Ba7H12I2 in P-6; r2SCAN meta-GGA; mean atomic volume 21.3 Å^3/atom
Sc2BrCl2 in C2/m; r²SCAN+rVV10; mean atomic volume 25.1 Å^3/atom
NbV2 in I4_1/amd; HISS; mean atomic volume 14.7 Å^3/atom
Ti2VIr2CoAl2 in P-4m2, P-4m2 order with 33% unlike pairs; r2SCAN meta-GGA; mean atomic volume 13.9 Å^3/atom
Ni2B in I4/mcm, +1% biaxial strain in the (001) plane; DFT (PBEsol); mean atomic volume 8.6 Å^3/atom; vs lab value: unstrained Ni2B (I4/mcm): volume = 8.82 Å³/atom (diffraction)
Sc3AsOS in P2_1/m; r2SCAN meta-GGA; mean atomic volume 18.3 Å^3/atom
Ba2Ag5BiSe6 in C2/m; BEEF-vdW; mean atomic volume 27.6 Å^3/atom
Lu8Y7MoO24 in P-3m1; r²SCAN0; mean atomic volume 14.3 Å^3/atom
Tl2CdNp3O12 in C2/m; r²SCAN+U; mean atomic volume 18.8 Å^3/atom
Pt2Bi3Te in P21; r²SCAN+rVV10; mean atomic volume 25.2 Å^3/atom
NiAlGe in F-43m; MS-PBEl; mean atomic volume 14.6 Å^3/atom
Sc7Pd40Sn8Si in I4/mmm, no spin; r2SCAN meta-GGA; mean atomic volume 17.0 Å^3/atom
KAg3Au2 in Cmmm; r2SCAN meta-GGA; mean atomic volume 21.5 Å^3/atom
Ti2NbSnN in Cmcm; r2SCAN meta-GGA; mean atomic volume 15.2 Å^3/atom
SrPbSn2 in R-3m; r2SCAN meta-GGA; mean atomic volume 30.5 Å^3/atom
FeAl5Cd in Ama2; DFT (PBEsol); mean atomic volume 15.6 Å^3/atom
AuAgCl6 in R-3; PBEsol+D3(BJ)-ATM; mean atomic volume 22.1 Å^3/atom
CdHg4STe4 in Imm2; r2SCAN meta-GGA; mean atomic volume 33.4 Å^3/atom
Sr4ZnCdBi4 in Cm; HSE06 hybrid DFT; mean atomic volume 35.0 Å^3/atom
Sr2La6Cu7FeO20 in Pm; r²SCAN+U; mean atomic volume 12.5 Å^3/atom
PbBi7O8Cl8 in P4mm, no spin; HSE06+D3; mean atomic volume 18.1 Å^3/atom
TiPd3In in P4/mmm; r2SCAN meta-GGA; mean atomic volume 16.2 Å^3/atom
NaCuO2 in Amm2; r²SCAN+U; mean atomic volume 11.6 Å^3/atom; vs lab value: NaCuO2 (C2/m): volume = 11.44 Å³/atom (diffraction)
InGa4P2As3 in Imm2; SCAN; mean atomic volume 22.7 Å^3/atom
La2ScAu3Al4 in P-4m2; r2SCAN meta-GGA; mean atomic volume 21.7 Å^3/atom
PbLu2Te4 in P2/m; r²SCAN+rVV10; mean atomic volume 34.1 Å^3/atom
SrSnGeO5 in C2/c; r2SCAN meta-GGA; mean atomic volume 13.6 Å^3/atom
Sr2CaSi2 in P4/mbm; r2SCAN meta-GGA; mean atomic volume 29.9 Å^3/atom
HfRh2Cu in P4/mmm; r2SCAN meta-GGA; mean atomic volume 14.6 Å^3/atom
SrZn2Bi2 in C2/m; HSE12s; mean atomic volume 29.6 Å^3/atom
Cu2ZnSnS4 in I-4; PET-OMat-S (machine-learned potential); mean atomic volume 20.3 Å^3/atom; vs lab value: volume = 20.02 Å³/atom (293 K, diffraction)
V5Co8 in R-3m; r2SCAN meta-GGA; mean atomic volume 11.9 Å^3/atom